DFT results

| crystal | space group | system | method | remark | result | measured |
|---|---|---|---|---|---|---|
| Ga₂Sn₃Br₈ | C2/m | - | r²SCAN+rVV10 | - | ⟨q_Bader⟩(Ga) 0.67 e; ⟨q_Bader⟩(Sn) 1.17 e; ⟨q_Bader⟩(Br) -0.61 e | - |
| cubic lanthanum sesquioxide | - | - | r2SCAN | without LO-TO splitting | maximum zone-center phonon frequency (no LO-TO splitting) 512 cm⁻¹ | La2O3 (P-3m1): highest zone-centre phonon = 408 cm⁻¹ (single crystal, Raman spectroscopy) |
| TiSi₂O₆ | C2/c | 600 K | r2SCAN | - | frequency at which the normalised accumulated lattice thermal conductivity reaches 50% 95 cm⁻¹; frequency at which the normalised accumulated lattice thermal conductivity reaches 90% 444 cm⁻¹ | - |
| barium calcium tungsten oxide | I4/m | - | r2SCAN | - | mean atomic volume 14.8 Å³ per atom | volume = 14.76 Å³/atom (diffraction) |
| ReMoB₂ | P2/c | 2:2 superlattice | HSE06 | - | calculated bandgap energy 0.00 eV | - |
| LaYZn₂Ge₂ | P6₃/mmc | - | r2SCAN | - | R(450 nm) 45 %; R(550 nm) 51 %; R(633 nm) 55 %; R(650 nm) 55 % | - |
| HfRuIrAl | F4̄3m | - | HSE06 | - | calculated bandgap energy 0.60 eV | - |
| Li₃MnFeO₆ | C2 | - | r²SCAN + spin-orbit coupling | - | anisotropy constant K 0.32 MJ/m³; MAE 0.098 meV per magnetic atom | - |
| Sc3Co2Si3 | Cmcm | - | r2SCAN | - | mean atomic volume 15.6 Å³ per atom | - |
| CaZn₃F₈ | Cm | neutral V_{F} defect (site 2 of 8), relative to the pure elements, supercell of 36 atoms | r²SCAN+D3(BJ)-ATM | - | E_f 5.76 eV | - |
| Cs₂CeSnS₄ | P2/m | - | r²SCAN+rVV10 | - | electron effective mass along the b axis 5.7 mₑ | - |
| BaAl₃Ge | P4/mmm | - | r2SCAN | - | G 25 GPa; tensile modulus 63 GPa | - |
| Ce₃ZnN | P4/mmm | - | SevenNet-0 (machine-learned potential) | doubtful: it relaxed to a cell whose proportions differ from the given one's by over 8% | minimum optical phonon frequency ω_min at the Γ point (imaginary modes negative) 74.87 cm⁻¹ | - |
| ε-titanium(II) oxide | - | Cr_{Ti} defect (3-fold site), on 1 of 18 sublattice sites | MVS | doubtful: differences from other cells or methods may come from unequal k-meshes, smearings or other settings | largest single-site spin moment (m_max) 3.075 Bohr magnetons | - |
| ZrGeSb | P4/nmm | uniaxial ε_[001] = +2%, ε_⊥ = 0 | HSE06 | - | minimum optical phonon frequency ω_min at the Γ point (imaginary modes negative) 97.02 cm⁻¹ | - |
| Na₃Tl₂AcO₆ | C2/m | - | r²SCAN shifted to the HSE06 gap | - | long-wavelength limit of the optical refractive index n_∞ 2.08; high-frequency dielectric constant 4.34; optical constant n at 589 nm 2.23; static electronic birefringence 0.112; Δn at 589 nm 0.136; absorption threshold for vertical transitions at α = 1 μm⁻¹ 2.42 eV | - |